According to r2SCAN+rVV10 shifted to the HSE06 gap, CdGa2Te2Se2 [C2] has a zero-frequency electronic refractive index of 2.76, an ε<sub>inf</sub> of 7.64, a refractive index at a wavelength of 589 nm of 3.14, an optical anisotropy Δn in the long-wavelength limit of 0.061, a double refraction for 589 nm light of 0.121 and a direct optical absorption onset E<sub>onset</sub> at 1 μm⁻¹ of 2.16 eV. At the r2SCAN+rVV10 shifted to the HSE06 gap level, BaCl<sub>8</sub>Pb<sub>2</sub>Tl [Pmmm] shows a zero-frequency electronic refractive index of 2.44, an ε<sub>inf</sub> of 5.94, a refractive index at a wavelength of 589 nm of 2.03, an optical anisotropy Δn in the long-wavelength limit of 0.775, a double refraction for 589 nm light of 0.440 and a direct optical absorption onset E<sub>onset</sub> at 1 μm⁻¹ of 0.90 eV. According to r2SCAN shifted to the HSE06 gap, C<sub>6</sub>CoCs<sub>2</sub>LiN<sub>6</sub> [Fm-3m] has a zero-frequency electronic refractive index of 1.65, an ε<sub>inf</sub> of 2.72, a refractive index at a wavelength of 589 nm of 1.67, a reciprocal dispersive power of 52, a direct optical absorption onset E<sub>onset</sub> at 1 μm⁻¹ of 6.94 eV and a theoretical excess of the optical onset over the energy gap of 0.17 eV. According to r2SCAN shifted to the HSE06 gap, B<sub>10</sub>Ba<sub>2</sub>H<sub>2</sub>Na<sub>2</sub>O<sub>19</sub> [C2] has a zero-frequency electronic refractive index of 1.62, an ε<sub>inf</sub> of 2.63, a refractive index at a wavelength of 589 nm of 1.63, an optical anisotropy Δn in the long-wavelength limit of 0.024, a double refraction for 589 nm light of 0.025 and a reciprocal dispersive power of 82. At the r2SCAN shifted to the HSE06 gap with spin–orbit coupling level, Bi3TeBr7 [P3m1] shows a zero-frequency electronic refractive index of 2.61, an ε<sub>inf</sub> of 6.82, a refractive index at a wavelength of 589 nm of 3.34, an optical anisotropy Δn in the long-wavelength limit of 0.129, a double refraction for 589 nm light of 0.613 and a direct optical absorption onset E<sub>onset</sub> at 1 μm⁻¹ of 2.15 eV. According to r2SCAN+rVV10 shifted to the HSE06 gap, PbS [P6<sub>3</sub>mc] has a zero-frequency electronic refractive index of 3.32, an ε<sub>inf</sub> of 11.0, a refractive index at a wavelength of 589 nm of 3.90, an optical anisotropy Δn in the long-wavelength limit of 0.259, a double refraction for 589 nm light of 0.326 and a direct optical absorption onset E<sub>onset</sub> at 1 μm⁻¹ of 1.07 eV. When PbS (Fm-3m) is measured, the refractive index is 4.1 (bulk) and the electronic permittivity is 18.5 (298 K). At the r2SCAN+rVV10 shifted to the HSE06 gap level, 3R-Se<sub>2</sub>W shows a zero-frequency electronic refractive index of 3.44, an ε<sub>inf</sub> of 11.9, a refractive index at a wavelength of 589 nm of 4.21, an optical anisotropy Δn in the long-wavelength limit of 0.672, a double refraction for 589 nm light of 1.410 and a direct optical absorption onset E<sub>onset</sub> at 1 μm⁻¹ of 2.03 eV. Experiment gives Se2W (P63/mmc) a refractive index of 4.5 (at 589 nm, only one index listed). Experiment gives Se2W (layered, uniaxial, P63/mmc) a size of the birefringence of 1.34 (at 1550 nm, optically negative, spectroscopic ellipsometry). According to r2SCAN+rVV10 shifted to the HSE06 gap, AgInMg<sub>2</sub>Te<sub>4</sub> [I-42m] has a zero-frequency electronic refractive index of 2.57, an ε<sub>inf</sub> of 6.59, a refractive index at a wavelength of 589 nm of 3.00, an optical anisotropy Δn in the long-wavelength limit of 0.028, a double refraction for 589 nm light of 0.066 and a direct optical absorption onset E<sub>onset</sub> at 1 μm⁻¹ of 2.08 eV. At the r2SCAN shifted to the HSE06 gap with spin–orbit coupling level, RbPaGeO5 [C2/c] shows a zero-frequency electronic refractive index of 1.79, an ε<sub>inf</sub> of 3.19, a refractive index at a wavelength of 589 nm of 1.81, an optical anisotropy Δn in the long-wavelength limit of 0.053, a double refraction for 589 nm light of 0.056 and a reciprocal dispersive power of 42. According to r2SCAN+U shifted to the HSE06 gap, AgCoO3 [P-1] has a zero-frequency electronic refractive index of 3.83, an ε<sub>inf</sub> of 14.7, a refractive index at a wavelength of 589 nm of 3.72, an optical anisotropy Δn in the long-wavelength limit of 1.419, a double refraction for 589 nm light of 1.056 and a direct optical absorption onset E<sub>onset</sub> at 1 μm⁻¹ of 1.09 eV. At the r2SCAN+rVV10 shifted to the HSE06 gap level, CdFrNdSe<sub>3</sub> [Cmcm] shows a zero-frequency electronic refractive index of 2.33, an ε<sub>inf</sub> of 5.43, a refractive index at a wavelength of 589 nm of 2.49, an optical anisotropy Δn in the long-wavelength limit of 0.110, a double refraction for 589 nm light of 0.143 and a reciprocal dispersive power of 10. According to r2SCAN+rVV10 shifted to the HSE06 gap, Ba<sub>2</sub>Cs<sub>3</sub>Te<sub>6</sub>U [C2/m] has a zero-frequency electronic refractive index of 2.40, an ε<sub>inf</sub> of 5.78, a refractive index at a wavelength of 589 nm of 2.59, an optical anisotropy Δn in the long-wavelength limit of 0.085, a double refraction for 589 nm light of 0.285 and a direct optical absorption onset E<sub>onset</sub> at 1 μm⁻¹ of 1.50 eV. According to r2SCAN+rVV10 shifted to the HSE06 gap, MgCrO<sub>4</sub>·11H<sub>2</sub>O [P-1] has a zero-frequency electronic refractive index of 1.56, an ε<sub>inf</sub> of 2.43, a refractive index at a wavelength of 589 nm of 1.59, an optical anisotropy Δn in the long-wavelength limit of 0.024, a double refraction for 589 nm light of 0.023 and a reciprocal dispersive power of 27. At the r2SCAN shifted to the HSE06 gap level, HgPdF4 [P21/c] shows a zero-frequency electronic refractive index of 1.85, an ε<sub>inf</sub> of 3.42, a refractive index at a wavelength of 589 nm of 1.92, an optical anisotropy Δn in the long-wavelength limit of 0.074, a double refraction for 589 nm light of 0.097 and a direct optical absorption onset E<sub>onset</sub> at 1 μm⁻¹ of 3.09 eV. At the r2SCAN+U shifted to the HSE06 gap level, FeGeLi<sub>2</sub>O<sub>4</sub> [Pmn2<sub>1</sub>] shows a zero-frequency electronic refractive index of 1.77, an ε<sub>inf</sub> of 3.15, a refractive index at a wavelength of 589 nm of 1.81, an optical anisotropy Δn in the long-wavelength limit of 0.011, a double refraction for 589 nm light of 0.012 and a reciprocal dispersive power of 33. At the r2SCAN shifted to the HSE06 gap level, AsNpO<sub>5</sub> [C2/c] shows a zero-frequency electronic refractive index of 1.88, an ε<sub>inf</sub> of 3.54, a refractive index at a wavelength of 589 nm of 1.93, an optical anisotropy Δn in the long-wavelength limit of 0.165, a double refraction for 589 nm light of 0.181 and a reciprocal dispersive power of 27. According to r2SCAN shifted to the HSE06 gap, BiFe<sub>2</sub>Nb<sub>2</sub>Sb [Pm] has a zero-frequency electronic refractive index of 4.44, an ε<sub>inf</sub> of 19.7, a refractive index at a wavelength of 589 nm of 6.29, an optical anisotropy Δn in the long-wavelength limit of 0.002, a double refraction for 589 nm light of 0.036 and a direct optical absorption onset E<sub>onset</sub> at 1 μm⁻¹ of 2.06 eV. At the r2SCAN+rVV10 shifted to the HSE06 gap level, C<sub>12</sub>H<sub>12</sub>Br<sub>6</sub>N<sub>6</sub>Re [P-1] shows a zero-frequency electronic refractive index of 1.94, an ε<sub>inf</sub> of 3.78, a refractive index at a wavelength of 589 nm of 2.02, an optical anisotropy Δn in the long-wavelength limit of 0.308, a double refraction for 589 nm light of 0.350 and a reciprocal dispersive power of 16. According to r2SCAN+U+rVV10 shifted to the HSE06 gap, Br<sub>6</sub>Li<sub>2</sub>SnV [R3] has a zero-frequency electronic refractive index of 2.07, an ε<sub>inf</sub> of 4.28, a refractive index at a wavelength of 589 nm of 2.15, an optical anisotropy Δn in the long-wavelength limit of 0.004, a double refraction for 589 nm light of 0.002 and a reciprocal dispersive power of 17. According to r2SCAN+U shifted to the HSE06 gap, Cr<sub>2</sub>Mg<sub>3</sub>O<sub>12</sub>Si<sub>3</sub> garnet has a zero-frequency electronic refractive index of 1.78, an ε<sub>inf</sub> of 3.18, a refractive index at a wavelength of 589 nm of 1.80, a reciprocal dispersive power of 56, a direct optical absorption onset E<sub>onset</sub> at 1 μm⁻¹ of 5.69 eV and a theoretical excess of the optical onset over the energy gap of 0.10 eV. According to r2SCAN+U shifted to the HSE06 gap, MgNiO<sub>6</sub>Pu [C2/c] has a zero-frequency electronic refractive index of 2.44, an ε<sub>inf</sub> of 5.97, a refractive index at a wavelength of 589 nm of 2.66, an optical anisotropy Δn in the long-wavelength limit of 0.398, a double refraction for 589 nm light of 0.506 and a direct optical absorption onset E<sub>onset</sub> at 1 μm⁻¹ of 2.49 eV. According to r2SCAN shifted to the HSE06 gap with spin–orbit coupling, Cs₂TlAsBr₆ [Fm3̄m] has a zero-frequency electronic refractive index of 2.51, an ε<sub>inf</sub> of 6.32, a refractive index at a wavelength of 589 nm of 2.99, a direct optical absorption onset E<sub>onset</sub> at 1 μm⁻¹ of 0.94 eV, a theoretical excess of the optical onset over the energy gap of 0.15 eV and a direct optical absorption onset E<sub>onset</sub> at 10 μm⁻¹ of 1.98 eV. According to r2SCAN+U shifted to the HSE06 gap, MnO<sub>6</sub>PtSb [Pc] has a zero-frequency electronic refractive index of 2.54, an ε<sub>inf</sub> of 6.43, a refractive index at a wavelength of 589 nm of 3.07, an optical anisotropy Δn in the long-wavelength limit of 0.142, a double refraction for 589 nm light of 0.491 and a direct optical absorption onset E<sub>onset</sub> at 1 μm⁻¹ of 1.96 eV. At the r2SCAN+rVV10 shifted to the HSE06 gap level, C₁₃H₇CdNO₅ [P1̄] shows a zero-frequency electronic refractive index of 1.87, an ε<sub>inf</sub> of 3.51, a refractive index at a wavelength of 589 nm of 1.94, an optical anisotropy Δn in the long-wavelength limit of 0.528, a double refraction for 589 nm light of 0.626 and a reciprocal dispersive power of 16. According to r2SCAN+rVV10 shifted to the HSE06 gap, TlMnTiTe3 [P21/m] has a zero-frequency electronic refractive index of 3.53, an ε<sub>inf</sub> of 12.4, a refractive index at a wavelength of 589 nm of 3.63, an optical anisotropy Δn in the long-wavelength limit of 0.360, a double refraction for 589 nm light of 0.312 and a direct optical absorption onset E<sub>onset</sub> at 1 μm⁻¹ of 1.25 eV. According to r2SCAN+rVV10 shifted to the HSE06 gap, Cd<sub>2</sub>HgSeTe<sub>2</sub> [Cmc2<sub>1</sub>] has a zero-frequency electronic refractive index of 2.82, an ε<sub>inf</sub> of 7.94, a refractive index at a wavelength of 589 nm of 3.01, an optical anisotropy Δn in the long-wavelength limit of 0.024, a double refraction for 589 nm light of 0.051 and a direct optical absorption onset E<sub>onset</sub> at 1 μm⁻¹ of 1.08 eV. At the r2SCAN+rVV10 shifted to the HSE06 gap level, As<sub>4</sub>In<sub>2</sub>SnZn [I-42m] shows a zero-frequency electronic refractive index of 3.51, an ε<sub>inf</sub> of 12.3, a refractive index at a wavelength of 589 nm of 4.08, an optical anisotropy Δn in the long-wavelength limit of 0.027, a double refraction for 589 nm light of 0.019 and a direct optical absorption onset E<sub>onset</sub> at 1 μm⁻¹ of 0.63 eV. According to r2SCAN shifted to the HSE06 gap, CeMg₂H₇ [P4₁2₁2] has a zero-frequency electronic refractive index of 2.10, an ε<sub>inf</sub> of 4.40, a refractive index at a wavelength of 589 nm of 2.16, an optical anisotropy Δn in the long-wavelength limit of 0.027, a double refraction for 589 nm light of 0.033 and a reciprocal dispersive power of 23. According to r2SCAN+rVV10 shifted to the HSE06 gap, CsAgZrSeS2 [P21/m] has a zero-frequency electronic refractive index of 2.55, an ε<sub>inf</sub> of 6.51, a refractive index at a wavelength of 589 nm of 2.90, an optical anisotropy Δn in the long-wavelength limit of 0.295, a double refraction for 589 nm light of 0.498 and a direct optical absorption onset E<sub>onset</sub> at 1 μm⁻¹ of 2.05 eV. At the r2SCAN shifted to the HSE06 gap level, CNa<sub>2</sub>O<sub>7</sub>SiSn [P2<sub>1</sub>/m] shows a zero-frequency electronic refractive index of 1.58, an ε<sub>inf</sub> of 2.49, a refractive index at a wavelength of 589 nm of 1.59, an optical anisotropy Δn in the long-wavelength limit of 0.072, a double refraction for 589 nm light of 0.075 and a reciprocal dispersive power of 57. According to r2SCAN shifted to the HSE06 gap, AsH<sub>6</sub>NO<sub>4</sub> [I-42d] has a zero-frequency electronic refractive index of 1.58, an ε<sub>inf</sub> of 2.49, a refractive index at a wavelength of 589 nm of 1.59, an optical anisotropy Δn in the long-wavelength limit of 0.018, a double refraction for 589 nm light of 0.018 and a reciprocal dispersive power of 61. When it is measured, the refractive index is 1.577 (tetragonal, at 589 nm, in the basal plane). At the r2SCAN shifted to the HSE06 gap level, Ag<sub>3</sub>NbO<sub>4</sub> [C2/c] shows a zero-frequency electronic refractive index of 2.25, an ε<sub>inf</sub> of 5.05, a refractive index at a wavelength of 589 nm of 2.39, an optical anisotropy Δn in the long-wavelength limit of 0.076, a double refraction for 589 nm light of 0.146 and a direct optical absorption onset E<sub>onset</sub> at 1 μm⁻¹ of 2.61 eV.